Task: estimate the r2SCAN result for Be3 Cr1 in Pm3̄m.
Answer: bulk modulus K 167 GPa

Task: estimate the LAK result for Br4 K2 Pt1 in P4/mmm (-1% biaxial strain parallel to (001)).
Answer: energy relative to the unstrained structure 0.910 meV atom⁻¹ and avg. in-plane stress (+ = tension) -0.390 GPa

Q: What does PBEsol give for ferroelectric LiNbO₃?
A: The harmonic average of the effective mass of holes over crystal directions is 1.854 m0, the isotropic shear modulus μ (Hill approximation) is 67.20 GPa, the VRH-averaged elastic modulus E is 169.0 GPa, the c11 is 202.4 GPa and the c12 is 61.28 GPa.
In the lab, it shows a shear modulus of 66.2 GPa (trigonal, single crystal, 293 K, Hill average of single-crystal constants, adiabatic, resonance), a Young's modulus of 170 GPa, a C11 of 198.8 GPa (296 K, ultrasonic velocities) and a C12 of 53 GPa (single crystal, constant field).

Q: What does PBE give for Ba1 Fe1 H6 Mg1 in F4̄3m?
A: The calculated VBM–CBM gap is 1.45 eV.

Q: What does r2SCAN give for Ca4 Mg7 N8 in P3m1?
A: The atomic volume is 12.9 Å^3/atom.

Task: estimate the r2SCAN with independent particles and HSE06's gap, at 589 nm result for O4 Sn1 W1 in P2/c.
Answer: optical birefringence at λ = 589 nm (provided ħω is below the direct bandgap) 0.271 and real part of the refractive index at 589 nm (provided the direct gap exceeds the photon energy) 2.32

Task: estimate the r2SCAN result for Cl4 H2 Zn3 in C2.
Answer: calculated density 2.92 g/cm³, energy above the convex hull of competing phases 37 meV atom⁻¹ and cohesive energy 2.47 eV/atom

Q: What does PET-OMAD-S (machine-learned potential) give for A15 Nb₃Ga?
A: The atomic volume is 16.8 Å^3/atom.
As measured, Nb3Ga (Pm-3n) has a volume of 17.21 Å³/atom (diffraction).

Q: What does HSE06 give for Cs1 Lu1 Se3 Zn1 in Cmcm?
A: The calculated lowest direct bandgap is 3.19 eV, the calculated density is 5.61 g/cm³ and the energy above the convex hull of competing phases is -36 meV atom⁻¹.

Q: What does PBE give for half-Heusler YNiSb ((001) biaxial strain, ε_∥ = +3.6%, ε_⊥ = 0) (remark: doubtful: the gap is so narrow that the bands may be crossed or inverted)?
A: The calculated VBM–CBM gap is 0.13 eV.

Task: estimate the r2SCAN result for Ag2 Mn1 Sn1 Te4 in I4̄2m.
Answer: calculated density 5.66 g/cm³, energy above the convex hull of competing phases 2 meV atom⁻¹ and cohesive energy 2.93 eV/atom

Q: What does r2SCAN give for Fe2 Li2 O1 Se3 in Pc?
A: The calculated density is 4.07 g/cm³, the energy above the convex hull of competing phases is 27 meV atom⁻¹ and the cohesive energy is 3.91 eV/atom.

Q: What does HSE06@PBE give for the (100) ordered Ga₀.₅Al₀.₅N surface in Pmn2₁ (film thickness 6.3 Å)?
A: The conduction band minimum below the vacuum level is 3.28 eV.

Task: estimate the r2SCAN result for Au1 Mn4 in I4/mmm.
Answer: calculated density 8.97 g/cm³, energy above the convex hull of competing phases 28 meV atom⁻¹, cohesive energy 3.45 eV/atom and DOS at the Fermi level 0.52 per eV per atom

Task: estimate the r2SCAN+rVV10 result for Ba1 Cd1 Se2 in P3m1.
Answer: formation energy per atom -1.41 eV/atom

Task: estimate the r2SCAN+U result for Ir1 Mn1 O6 Sr2 in I4/m.
Answer: formation energy per atom -2.22 eV/atom